Tl2CuIn3S6 (R3m, #160) by HSE → calculated smallest direct gap 1.65 eV
Ti6Mn7H3 (R32, #155) by r²SCAN (remark: the magnetic order is undecided) → max. atomic moment 3.01 μ_B, saturation magnetic polarisation Js 0.00 T, Fermi-level spin polarization magnitude 0.0 %
Zn3In2S4 (P-4m2, #115) by r2SCAN+rVV10 → ρ_calc 4.74 g cm⁻³, energy relative to the most stable decomposition products 111 meV/atom, cohesive energy per atom 3.21 eV per atom
ScNi4As2 (P4_2/mnm, #136), double counting: fixed, kelvin: 600 by PBEsol+DMFT at 600 K with a fixed double counting → magnetic-ion share of the DMFT DOS at the gap edge where that share is smaller (0 if gapless or if a wide band sets the gap) 0.0 %
γ-TiAl by GGA-PBE → heat of formation -0.41 eV per atom [experiment: formation enthalpy -72.7 kJ/mol, or -0.377 eV per atom]
cubic perovskite CsHgF3 (Pm-3m, #221), pressurized to 2.5 GPa by WC → calculated bandgap energy 0.99 eV
Sn3S2Se4 (C2/m, #12), ultrathin sheet, 2L by PBE+D3(BJ) → cleaving energy 0.35 J m-2
LaCd5Sb4 (P-3m1, #164) by r²SCAN → heat of formation -0.34 eV per atom
LuPaAsTe2 (Cmcm, #63) by r²SCAN → ρ_calc 8.40 g cm⁻³, energy relative to the most stable decomposition products 109 meV/atom, cohesive energy per atom 4.87 eV per atom, total density of states (TDOS) at EF 0.10 per eV per atom
NaBaSb (P-62m, #189) by r2SCAN+rVV10 with independent particles and G0W0's gap → electronic contribution to the relative permittivity at the independent-particle level 7.65, difference in optical absorption threshold between polarizations 0.35 eV, maximum theoretical power conversion efficiency (PCE) of a solar absorber layer 500 nm thick 26.0 %, optical absorption coefficient α at 1064 nm 0.00 per μm
Ti2PtAl (I4/mmm, #139) by PET-OMat-S (machine-learned potential) (remark: doubtful: the cell is unstable against strain in DFT) → elastic stiffness constant C11 136.7 GPa, elastic stiffness constant C12 152.1 GPa, elastic stiffness constant C13 115.5 GPa, elastic stiffness constant C33 202.5 GPa, elastic stiffness constant C44 84.64 GPa
MgZnI4 (P2/m, #10) by LDA → V/N 30.0 Å³/atom
YBe2Al2 (Imma, #74) by r²SCAN → V/N 15.7 Å³/atom
defect chalcopyrite ZnAl2Se4, neutral Va_Al center (site 1 of 2), 35-atom supercell by GGA-PBE → avg. 1NN radial relaxation around the defect (+ outward, − inward) -0.437 angstrom, largest displacement magnitude among host-lattice atoms 0.854 angstrom
LiNiVO4 (Cmcm, #63) by r2SCAN+U → heat of formation -2.12 eV per atom
cubic perovskite CsCdF3 (Pm-3m), +2% biaxial strain in the (001) plane by WC → calculated bandgap energy 3.10 eV
CsCl-type LaMg by r2SCAN+rVV10 → heat of formation -0.12 eV per atom [experiment: formation enthalpy -24.3 kJ/mol (298 K)]
TmMgAg2Al2 (C222_1, #20) by r²SCAN → ρ_calc 6.79 g cm⁻³, energy relative to the most stable decomposition products 91 meV/atom, total density of states (TDOS) at EF 0.38 per eV per atom
Al2PSb (P-4m2) by PET-OMat-S+D3(BJ) (machine-learned potential) → V/N 24.3 Å³/atom
KAgTe (I4_1/amd, #141) by GGA-PBE → V/N 48.8 Å³/atom
Na4BaAs2 (R-3m, #166), start: r²SCAN by G₀W₀@r2SCAN → minimum direct band gap Eg (G0W0 on r2SCAN) 1.67 eV, smallest vertical gap minus band gap by single-shot GW on r2SCAN orbitals 0.03 eV
Na2LiAl2P3 (C222_1, #20) by r²SCAN → total magnetic moment per atom 0.00 Bohr magnetons per atom
K2AgBS3 (C2/c, #15) by r2SCAN+rVV10 → total magnetic moment per atom 0.00 Bohr magnetons per atom
Ca3Cr2O6 (C2/m, #12) by r2SCAN+U → V/N 12.3 Å³/atom
ZrWRe2 (Fm-3m) by r2SCAN, from the optical spectrum → Drude plasma energy ħω_p 3.61 eV
SrBe2P2 (P-3m1) by r²SCAN → calculated bandgap energy 0.90 eV
InAlTe2 (I4/mcm, #140) by HSEsol → heat of formation -0.46 eV per atom
NaLaO2 (R-3m) by GGA-PBE → total magnetic moment per atom 0.00 Bohr magnetons per atom
Ga3AlAs3Sb (Cm, #8), (010) face, 10.2 Å thick film by MACE-MPA-0 (machine-learned potential) → surface energy σ 0.54 J m-2
Sr2ZnN2 (I4/mmm) by GGA-PBEsol → frequency of the lowest Γ-point optical mode (negative values denote imaginary frequencies) 110.1 cm-1, average lattice thermal conductivity at 300 K 6.555 W/(m K), lattice contribution to the thermal conductivity normal to the c axis at 300 K 5.948 W/(m K), c-axis phonon thermal conductivity κph at T = 300 K 7.769 W/(m K), mean phonon thermal conductivity κph at 300 K, excluding phonon-isotope scattering 6.710 W/(m K)
TaTi2C3 (P-3m1) by GGA-PBE (remark: doubtful: it includes the strain energy of another functional's geometry) → heat of formation -0.89 eV per atom
AlSb–GaSb alloy (4% GaSb) doped with Zn to 10^19.5 cm⁻³, grown at 450 °C, anion share 0.5 and a hydrogen partial pressure of 10^−3 bar, with a post-growth anneal at 350 °C by VASP (PBEsol) → log₁₀(p/cm⁻³) 19.50, acceptor binding energy 0.0295 eV, log10(compensating charge concentration [cm^-3]) 12.78, chemical potential excess over saturation -0.158 eV